hexagonal CuCN (copper(I) cyanide) (space group P6mm, no. 183) / DFT-r2SCAN / mean atomic volume 15.8 Å³/atom
CaFe2O4-type strontium yttrium oxide / DFT-r2SCAN / mean atomic volume 14.6 Å³/atom [observed: volume 14.58 Å³/atom (diffraction)]
monoclinic ordered Ba0.5Sr0.25Ca0.25O (space group P2/m, no. 10) / MACE-MPA-0+D3(BJ) (machine-learned potential) / mean atomic volume 18.2 Å³/atom
LaPdCuLi (space group R3m) / DFT-HSE06 / mean atomic volume 20.5 Å³/atom
PbZn2F6 (space group P-31m) / DFT-r2SCAN / mean atomic volume 14.4 Å³/atom
hexagonal V4C2AsSe (space group P-6m2, no. 187) / DFT-HSE06 / mean atomic volume 11.7 Å³/atom
cubic Co3NiN (space group Pm-3m, no. 221) / DFT-r2SCAN / mean atomic volume 10.1 Å³/atom
rhombohedral La8P3NS3 (space group R-3m, no. 166) / DFT-r2SCAN / mean atomic volume 27.4 Å³/atom
monoclinic Mg17AgAl11 (space group Cm, no. 8) / DFT-r2SCAN / mean atomic volume 19.6 Å³/atom
trigonal Ba3AlSn2O9 (space group P-3m1, no. 164) / DFT-r2SCAN / mean atomic volume 13.4 Å³/atom
Na3Ca3P2Sb (space group P-62m) / AM05 / mean atomic volume 24.3 Å³/atom
tetragonal AgHg2BSe4 (space group I-4, no. 82), +1.6% biaxial strain parallel to (001) / MACE-MPA-0 (machine-learned potential) / mean atomic volume 25.3 Å³/atom
triclinic Mg31Pd2Zr15O64 (space group P1, no. 1) / DFT-r2SCAN / mean atomic volume 12.8 Å³/atom
hexagonal VCo3 (space group P6_3/mmc, no. 194) / r2SCAN+rVV10 / mean atomic volume 10.4 Å³/atom [observed: VCo3 (P6/mmm): volume 11.21 Å³/atom (diffraction)]
Sc5MgNi6 (space group Immm) / DFT-r2SCAN / mean atomic volume 15.3 Å³/atom
trigonal HgCrMoF6 (space group P-31c, no. 163) / r2SCAN+U / mean atomic volume 21.8 Å³/atom
tetragonal LuVSe4 (space group I4_1/a, no. 88) / DFT-HSE06 / mean atomic volume 24.3 Å³/atom
triclinic Gd2PdAuSe5 (space group P-1, no. 2) / r2SCAN+rVV10 / mean atomic volume 23.1 Å³/atom
bixbyite gadolinium oxide / DFT-r2SCAN / mean atomic volume 15.8 Å³/atom [observed: volume 15.70 Å³/atom (diffraction)]
rhombohedral RbYO2 (space group R-3m, no. 166) / DFT-r2SCAN / mean atomic volume 17.1 Å³/atom
cubic NaBaRhH6 (space group F-43m, no. 216) / DFT-r2SCAN / mean atomic volume 13.1 Å³/atom
tetragonal ScAl2Si (space group I-4m2, no. 119) / OFR2 / mean atomic volume 16.3 Å³/atom
Cu2ZnAl2Se5 (space group Cm) / DFT-PBEsol / mean atomic volume 21.5 Å³/atom
monoclinic PdPtAl2 (space group P2_1, no. 4) / DFT-r2SCAN / mean atomic volume 14.4 Å³/atom